Simulation summary

According to r²SCAN, PaRuIn (C2/m) has a CIELAB lightness L* of 75, a CIELAB a* of 0.00, a yellowness (b*) of -1 and a metric chroma C*_ab of 1.
According to r²SCAN, Sc₅CN₄ (I4/m) has a Sc 3d contribution to N(E_F) in states per eV per Sc atom of 0.13, a C 2p contribution to N(E_F) in states per eV per C atom of 1.26 and a N 2p contribution to N(E_F) in states per eV per N atom of 0.20.
According to r²SCAN, Sr₂CuSi₃ (Fmmm) has an average Bader volume per Sr atom of 19.4 Å3, an average Bader volume per Cu atom of 20.3 Å3 and an average Bader volume per Si atom of 25.5 Å3.
At the HSE06 level, Rb₃CO₃F (P6₃/m) shows an atomic volume of 19.4 Å3/atom. Experimentally, Rb3CO3F (R-3c) has a volume of 18.92 Å³/atom (diffraction).
According to r²SCAN, Cu₅In (Cmmm) has an ε_2^inter(0.5 eV) of 40, an ε_2^inter(0.75 eV) of 12, an ε_2^inter(1 eV) of 4.9, an ε_2^inter(1.25 eV) of 2.6, an ε_2^inter(1.5 eV) of 1.6 and an ε_2^inter(2 eV) of 2.3.
At the r²SCAN level, MnRhPt₂ (Cmmm) shows a total magnetic moment per atom of 0.00 μ_B/atom.
At the r²SCAN level, Mg₃Pd₂Au₂ (C2/m) shows an average partial charge on magnesium by Bader partitioning of 1.59 e, an average partial charge on palladium by Bader partitioning of -1.03 e and an average partial charge on gold by Bader partitioning of -1.36 e.
At the r2SCAN+rVV10 with HSE06 band edges level, P63mc GaN(0001)B on P63/mmc MoSe2(0001), fit 2 shows a VBO (GaN − MoSe₂) of -0.373 eV and a CBO (GaN − MoSe₂) of 1.43 eV.
At the r2SCAN+rVV10 with HSE06 band edges level, P-3m1 ZrS2(0001) on P-3m1 SrMg2N2(0001) shows a VBO (ZrS₂ − SrMg₂N₂) of -0.78 eV and a CBO (ZrS₂ − SrMg₂N₂) of -2.06 eV.
According to HSE06, Rb₃PtO₂ (Pnnm) has a highest Pt on-site moment magnitude within atom-centered spheres of 0.43 Bohr magnetons and a highest O on-site moment magnitude within atom-centered spheres of 0.21 Bohr magnetons.
At the r²SCAN level, K₂O₆IBr (R3m) shows a D_calc of 3.647 g/cm^3, an avg. NN distance r_NN of 1.975 Å, an a-axis length of 6.106 Å, a c of 16.12 Å, an average distance from Br to its 3 nearest neighbors of 1.681 Å and an average distance from I to its 3 nearest neighbors of 1.808 Å.
According to r²SCAN, BaMg₅As₄ (P3̄m1) (T = 300 K) has a frequency at 50% cumulative lattice thermal conductivity of 67 cm⁻¹ and a frequency at 90% cumulative lattice thermal conductivity of 156 cm⁻¹.
According to PBEsol, TiCuAl (Immm) has an atomic volume of 14.3 Å3/atom.
At the r²SCAN level, TaNiPd (Cmcm) shows a V_zz at the Ta nucleus of 7.10 ×10²¹ V/m², an EFG asymmetry (Ta) of 0.31, a Ta quadrupolar coupling constant C_Q (absolute value) of 544 MHz, a highest pure quadrupole resonance frequency of tantalum of 115 MHz, a V_zz at the Ni nucleus of -1.93 ×10²¹ V/m² and an EFG asymmetry (Ni) of 0.28.
At the r²SCAN level, the AlN(0001̄)–YIr interface shows an interface energy per unit area of 1.59 J m⁻².
At the r2SCAN+U level, BaMnB₂O₅ (P2₁/c) (T = 600 K) shows a 100 × F_cubic/F_harmonic at classical thermal displacements of 20, a percentage of the inverse lifetime of heat-carrying phonons due to four-phonon collisions of 13 and a percent of lattice heat conduction due to interband phonon tunneling of 32.
At the r2SCAN+rVV10 level, W₃Se₂Te₄ (P6̄m2) (+2% equibiaxial strain in (0001), other strain components zero) shows a calculated bandgap of 0.26 eV.
At the r²SCAN level, Mn₂Ni₃As (R3̄m) shows a CIELAB lightness L* of 79, a CIELAB a* of 2, a yellowness (b*) of 9 and a metric chroma C*_ab of 9.
According to r²SCAN, Mg₂Zn₂In (Cmmm) has a Zn 3d contribution to N(E_F) in states per eV per Zn atom of 0.007, an In 5s contribution to N(E_F) in states per eV per In atom of 0.091 and an In 5p contribution to N(E_F) in states per eV per In atom of 0.46.
At the r2SCAN+rVV10 level, BaYb2Se4 (Pnma) shows a density of electronic states at ε_F of 0.94 per eV per atom.
At the r²SCAN level, MgAgAl₄ (C2/m) (ε_biax = +1.6% in the (001) plane) shows a lowest ω_opt(Γ) (< 0 if imaginary) of 80.93 cm⁻¹.
At the r2SCAN+rVV10 level, Rb₄OCl (C2/c) shows a free-carrier plasma frequency of 1.47 eV, an rms Fermi velocity ⟨v_F²⟩^(1/2) of 3.78 ×10⁵ m/s, an interconnect figure of merit ρλ of 90.9 ×10⁻¹⁶ Ω m², a minimum unscreened plasma frequency of 0.87 eV, a maximum plasma frequency of 1.73 eV and a resistivity scaling figure of merit ρλ for the best axis of 62.2 ×10⁻¹⁶ Ω m².
At the MS2 level, Pb₂Zn₃STe₄ (R3m) shows a hole effective mass (harmonic mean over directions) of 0.323 m_e.
According to r2SCAN+D3(BJ), Hf₉Zr₆PSe₂₀Te₉ (P31m) has a density of states N(E) averaged over approximately E_F ± 0.4 eV of 0.149 states/eV per atom.